Simulation summary

Calculations on Cs2MgSnTe4 (I-42m) with HSE06 hybrid DFT (remark: doubtful: it includes the strain energy of another functional's geometry) yield an E$_{form}$ of -0.89 eV per atom.

With r²SCAN+rVV10, we obtain for LiGeTe$_2$ (#2) a B$_0$ of 22 GPa.

With r²SCAN+rVV10, we obtain for cristobalite-like germanium(IV) selenide (#122) a Ge-site V$_{zz}$ of 1.57 ×10²¹ V/m², an EFG asymmetry parameter η at the Ge site of 0.00, a Ge quadrupolar coupling constant C$_Q$ (absolute value) of 7.42 MHz, a highest ν$_{NQR}$(Ge) of 1.24 MHz, a Se-site V$_{zz}$ of -41.7 ×10²¹ V/m² and an EFG asymmetry parameter η at the Se site of 0.47.

With r2SCAN meta-GGA, we obtain for AgBS2O8 (P4/ncc) an electron effective mass m* of 0.71 m0.

With r2SCAN meta-GGA, we obtain for Nb$_3$Si$_2$ (#127) an elastic modulus c$_{11}$ of 365 GPa, an elastic modulus c$_{12}$ of 142 GPa, an elastic modulus c$_{13}$ of 127 GPa, an elastic modulus c$_{33}$ of 316 GPa, an elastic modulus c$_{44}$ of 138 GPa and an elastic modulus c$_{66}$ of 122 GPa.

With r²SCAN+U, we obtain for the (001) surface of Ba7Ca2Mn3Cr2O20 (C2/m) (ending in O over half a plane of Ba and Cr) a surface energy per unit area of 0.68 J/m2.

With r²SCAN+rVV10, we obtain for P63/mmc V2AlC(0001) on Pm-3m Cu3Au(111) an ideal work of separation (W$_{sep}$) of 4.05 J/m2, a shortest interfacial contact distance of 2.44 Å and a contact potential difference Φ(film) − Φ(substrate) of -0.146 eV.

Calculations on Ru$_2$ZrSc$_3$ (#123) with r2SCAN meta-GGA yield a D(E$_F$) of 0.80 per eV per atom.

Calculations on ZnCu$_2$Pt$_9$ (#123) with r2SCAN meta-GGA yield an average atomic basin volume of platinum from Bader analysis of 16.1 Å3, an average atomic basin volume of copper from Bader analysis of 9.9 Å3 and an average atomic basin volume of zinc from Bader analysis of 9.6 Å3.

Calculations on parkerite-type Bi$_2$Pd$_3$Se$_2$ with r²SCAN + SOC (remark: The undoped crystal's own electrons and holes change the coefficient by 10 μV/K or more up to 10²¹ per cm³ at 300 K, up to 10²¹ at 600 K and up to 10²¹ at 900 K, and the second set's often at heavier doping and lower temperature too. Those values, of which some even have their sign reversed, hang on the overlap, and on giving electrons and holes the same relaxation time. r2SCAN can close a real gap. HSE06 gives these bands no gap) yield an intrinsic thermopower along the third most conductive direction at room temperature of -3 μV/K, an intrinsic thermopower along the third most conductive direction at 600 K of -3 μV/K and an intrinsic thermopower along the third most conductive direction at 900 K of -3 μV/K.

With r2SCAN meta-GGA, we obtain for Zr6C2N (P42/mnm) a mean atomic volume of 16.8 Å³/atom.

With r²SCAN with HSE06 band edges, we obtain for V on Cu's site in SrCuAs (P63/mmc) (remark: further charges may be stable) a N$_{unpaired}$ (q = 0) of 4.

With r2SCAN meta-GGA, we obtain for neutral antisite rhodium on the cobalt sublattice (next to 11 Co and 1 Rh) in Co$_8$Rh (#139) (27-atom cell, Rh-rich) a formation energy E$_f$ of 0.15 eV.

With HISS, we obtain for wurtzite cadmium monoxide (+1.5% biaxial strain in the (10-10) plane) a calculated bandgap of 1.85 eV. Experiment gives unstrained CdO (Fm-3m) a band gap of 0.8 eV.

Calculations on dilute-limit Y incorporation in InZr$_3$N (#63) with r2SCAN meta-GGA yield an Y solution energy E$_{sol}$ of -0.12 eV, an Y dissolution enthalpy under solute-saturated conditions of 0.48 eV and an Y impurity relaxation volume Ω$_{rel}$ of 5.4 Å3.

Calculations on SnTh$_3$C (#63) with r2SCAN meta-GGA yield an average QTAIM charge of Th of 1.25 e, an average QTAIM charge of Sn of -1.63 e and an average QTAIM charge of C of -2.10 e.